When CuGaO₂(01-12) [R-3m] covered by NbSe₂(0001) [P6₃/mmc] is calculated with r²SCAN+rVV10, the minimum distance across the interface d_min is 2.95 Å and the interface dipole Δ is 0.75 eV.
We ran SevenNet-l3i5 (machine-learned potential) on AuNi₅Sn₂ [I4/mmm] (remark: without LO-TO splitting) and found that its highest phonon wavenumber at q = 0 (without LO–TO splitting) is 229 cm^-1.
When VW₃O₈ [Immm] is calculated with PBEsol, the density of states within about 0.4 eV of the Fermi energy is 0.391 states/eV per atom, the spin polarisation near the Fermi level is 2.15 % and the maximum spin magnetic moment on a single atom is 0.851 Bohr magnetons.
When Ho on Cu's site in KCu2NbSe4 [Ama2] (site 4b at 0.25 0.39 0.25, in the growth that favours it most) is calculated with r²SCAN+rVV10 with HSE06 band edges (remark: further charges may be stable), the E_f(q = +2, EF = E_VBM) is 1.21 eV, the E_f(q = +1, EF = E_VBM) is 2.17 eV, the E_f(q = 0, EF = E_VBM) is 3.66 eV and the E_f(q = -1, EF = E_VBM) is 5.61 eV.
We ran r2SCAN on Ca₃Pd₂Zn₂P₄ [P-3m1] and found that its shortest Pd–P distance is 2.34 Å, its shortest Zn–P distance is 2.44 Å, its shortest Ca–P distance is 2.95 Å and its shortest Ca–Pd distance is 3.13 Å.
We ran r2SCAN on the (031) surface of Y3Pt3InSb2 [Imm2] and found that its surface energy σ is 1.23 J m⁻².
We ran r2SCAN on W₈Fe [I4/mmm] and found that its W 5d electron count per atom (filled states) is 5.0, its EF-referenced center of mass of the occupied W 5d partial DOS is -3.06 eV, its Fe 3d electron count per atom (filled states) is 6.6 and its EF-referenced center of mass of the occupied Fe 3d partial DOS is -2.96 eV.
We ran optB86b-vdW on CeSn₃ [Pm-3m] and found that its lattice parameter along the a axis is 4.690 Å. Measurements on it find a = 4.71 Å (L1_2).
When TiVCP [P63mc] is calculated with r2SCAN, the ρλ along the worst axis is 31.6 ×10⁻¹⁶ Ω m².
We ran PBEsol on V5Ge3 [P63/mcm] (+1% uniaxial strain along [1-100]) and found that its cell volume per atom is 13.7 Å³/atom. Measurements on unstrained V5Ge3 (P63/mcm) find a volume of 14.23 Å³/atom (diffraction).
When YBi₂O₄I [P4/mmm] is calculated with HSE06, the optical permittivity ε_opt is 5.67, the RI is 2.38, the birefringence δ is 0.185, the reflectivity below the band gap is 0.167 and the electronic dipole polarizability is 21.5 Å³ per formula unit.
We ran HSE06 with spin–orbit coupling on SrIn [Fdd2] and found that its intrinsic c-axis conductivity normalised by the relaxation time τ at 300 K is 9.4 ×10¹⁸ per Ω m s, its intrinsic c-axis conductivity normalised by the relaxation time τ at 600 K is 13 ×10¹⁸ per Ω m s and its intrinsic c-axis conductivity normalised by the relaxation time τ at 900 K is 20 ×10¹⁸ per Ω m s.
When HgZnS₂ [Pna2₁] (biaxially strained by +2% in the (001) plane, cell otherwise fixed) is calculated with HSE06, the calculated minimum direct energy gap is 1.627 eV, the strain-induced change in total energy is 8.371 meV/atom and the mean biaxial stress (tension positive) is 2.831 GPa.
We ran PBEsol on AgCu₂Pt [Ama2] and found that its resistivity ρ at 300 K is 3.8 μΩ-cm.
When the (010) surface of AgZnInTe3 [Cm] (ending in AgZnInTe3 over AgZnInTe3) is calculated with r²SCAN+rVV10, the mean of the two principal surface stresses (tension positive) is 0.4 N/m.
When the Ge vacancy in K2NiF4-type dicalcium germanate [I4/mmm] is calculated with r²SCAN with HSE06 band edges, the (2+/1+) level relative to the valence band maximum is 1.04 eV, the (2+/1+) level's depth below the conduction band minimum is 4.04 eV, the (3−/4−) level relative to the valence band maximum is 2.46 eV and the (3−/4−) level's depth below the conduction band minimum is 2.62 eV.
We ran r2SCAN on perovskite calcium hafnium oxide and found that its single-axis rms displacement u_rms (Ca, 298 K) is 0.084 Å, its single-axis rms displacement u_rms (Hf, 298 K) is 0.055 Å and its single-axis rms displacement u_rms (O, 298 K) is 0.082 Å.
When the (1 1 4) surface plane of Ni₃Pt₄Sn [I4/mmm] (Ni₃Pt₄Sn-terminated, with Ni₃Pt₄Sn beneath) is calculated with r2SCAN, the surface energy σ is 1.52 J m⁻².
When Ba₂ScTaS₆ [P2₁/c] is calculated with r2SCAN, the optical permittivity ε_opt is 9.10, the lattice contribution to the static dielectric constant is 85.3, the RI is 3.02, the birefringence δ is 0.025, the reflectivity below the band gap is 0.252 and the electronic dipole polarizability is 41.8 Å³ per formula unit.
When W in place of Ni at the interface of NiSi0.5Ge0.5(10-1) on Si0.5Ge0.5(111) (1.88×10¹⁴ per cm²) is calculated with r2SCAN (remark: a nearly equal site gives another shift; an idealized interface; this method failed its lab check), the relative energy (Ge site in bulk-like Si₀.₅Ge₀.₅ vs. main interface site) is 3.10 eV, the relative energy (Si site in bulk-like Si₀.₅Ge₀.₅ vs. main interface site) is 3.05 eV, the energy change on moving the impurity from the main interface site to the Ni site in the second atomic layer of NiSi₀.₅Ge₀.₅ is 0.00 eV and the relative energy (Ni site in bulk-like NiSi₀.₅Ge₀.₅ vs. main interface site) is 0.74 eV.
We ran r2SCAN on PtCu₄Au [Immm] and found that its ħω_p (intraband, unscreened) is 6.13 eV, its lowest principal unscreened plasma frequency is 5.81 eV, its energy of the lowest plasmon mode is 13.37 eV, its −Re(ε)/Im(ε) at a wavelength of 633 nm is 0.41, its αs (opaque sample) is 34 % and its visible light transmittance of a 10 nm film is 22 %.
When Y2TaPd9 [P4/mmm] is calculated with r2SCAN, the adhesion energy per unit area on MgO(001) from r2SCAN DFT is 0.98 J m⁻².
We ran r²SCAN+rVV10 on TiO₂(101) [I4₁/amd] covered by ZrTe(10-11) [P-6m2] and found that its minimum distance across the interface d_min is 2.20 Å and its interface dipole Δ is -1.72 eV.
We ran r2SCAN on MgNi₅Zn₄ [P4/mmm] and found that its optical absorption per unit volume of a small spherical particle in water between 400 and 700 nm is 26 μm²/μm³ and its optical absorption per unit volume of a small spherical particle in water between 700 and 1350 nm is 5.1 μm²/μm³.
We ran r2SCAN on Ca₂PtRhO₆ [C2/m] and found that its mean on-site interatomic force constant (IFC) for Ca is 131 N/m, its mean on-site interatomic force constant (IFC) for Pt is 632 N/m, its mean on-site interatomic force constant (IFC) for Rh is 499 N/m and its mean on-site interatomic force constant (IFC) for O is 212 N/m.
When Er on the Sn site in 2H-stannic sulfide [P-3m1] (in the growth environment that most promotes this defect) is calculated with r²SCAN+rVV10 with HSE06 band edges, the E_f(q = +1, EF = E_VBM) is 1.86 eV, the E_f(q = 0, EF = E_VBM) is 1.88 eV and the E_f(q = -1, EF = E_VBM) is 2.43 eV.
We ran HSE06 on VOF [Pmn21] and found that its calculated bandgap is 2.07 eV.
When Li₃ScAs₂ [P-3m1] is calculated with HSE06 (remark: doubtful: it includes the strain energy of another functional's geometry), the formation energy is -1.06 eV/atom.
When Rb₃KRh₂O₆ [C2/m] is calculated with r2SCAN, the O 2p electron count per atom (filled states) is 4.9 and the O 2p-band center vs. VBM (occupied states) is -3.72 eV.
When zirconium disulphide [P6₃mc] (biaxially strained by -4.5% in the (0001) plane, cell otherwise fixed) is calculated with HSE06+D3, the wavenumber of the lowest-lying optical phonon at the Brillouin zone centre (negative if imaginary) is 19.65 cm^-1.
When LaSeO₃Cl [P2₁/m] is calculated with BEEF-vdW, the calculated bandgap is 4.23 eV.
When PbEu₃I₈ [P3m1] is calculated with r²SCAN+rVV10, the mean Bader charge on lead atoms is 1.01 e, the mean Bader charge on europium atoms is 1.46 e and the mean Bader charge on iodine atoms is -0.67 e.